Calculated properties

r²SCAN gives NbMo5 [Cmmm] a volume of 16 Å³/atom.

r²SCAN+rVV10 gives K2NaGaP2 [Ibam] a volume of 25 Å³/atom. When K2NaGaP2 (Ibam) is measured, the volume is 25.56 Å³/atom (diffraction).

PET-MAD-S 1.6+D3(BJ) (machine-learned potential) gives C4Cl6 [C2/m] (pressurized to 1.5 GPa) a volume of 20 Å³/atom.

r²SCAN gives CuScSnSe2S [Cmcm] a volume of 21 Å³/atom.

Stillinger-Weber (force field) predicts that ordered ZnS0.5Se0.5 [R3m] (pressurized to 3 GPa) has a volume of 21 Å³/atom.

PET-MAD-S 1.6+D3(BJ) (machine-learned potential) predicts that ordered Cd0.8Mg0.2S0.2Te0.8 [R3m] has a volume of 32 Å³/atom.

HSEsol gives ordered Cd0.5Zn0.5P2 [Pc] a volume of 21 Å³/atom.

r²SCAN predicts that VFe3 [I4/mmm] (remark: doubtful) has a volume of 12 Å³/atom.

r²SCAN gives FeCoNi3 [Cm] a volume of 11 Å³/atom.

vdW-DF-cx gives rock-salt ThN [Fm-3m] a volume of 17 Å³/atom. Measurements on it find a volume of 17.07 Å³/atom (diffraction).

r²SCAN gives Hf7Ga2O6 [C2/m] a volume of 14 Å³/atom.

r²SCAN gives SrY4Mg5 [P4/mmm] a volume of 29 Å³/atom.

r²SCAN gives Cr2Sb3 [C2/m] a volume of 23 Å³/atom.

PBE0 gives strontium hydroxide [Pnma] a volume of 12 Å³/atom.

r²SCAN gives TiMnCoPt [F-43m] a volume of 14 Å³/atom.

rVV10 gives CHI3 [P6_3] (pressurized to 3 GPa) a volume of 25 Å³/atom.

r²SCAN gives Ti2Ru3Ge [P-3m1] a volume of 14 Å³/atom.

r²SCAN gives Sr2LaZnTe2 [P-3m1] a volume of 36 Å³/atom.

AM05 predicts that ordered In0.25Ga0.5Al0.25As [Amm2] has a volume of 24 Å³/atom.

r²SCAN+rVV10 gives Pb5Te4Se [I4/mmm] a volume of 33 Å³/atom.

PBEsol gives silicon disulfide [Pna2_1] a volume of 21 Å³/atom. In experiments on SiS2 (I-42d), the volume is 21.34 Å³/atom (diffraction).

r²SCAN gives Ti3Mn2Rh [P4/mmm] a volume of 14 Å³/atom.

OFR2 gives TiCoSi [P-62m] (+1.2% [11-20] uniaxial strain) a volume of 13 Å³/atom.

HSE06 predicts that Sc2AuCu [Fm-3m] has a volume of 18 Å³/atom.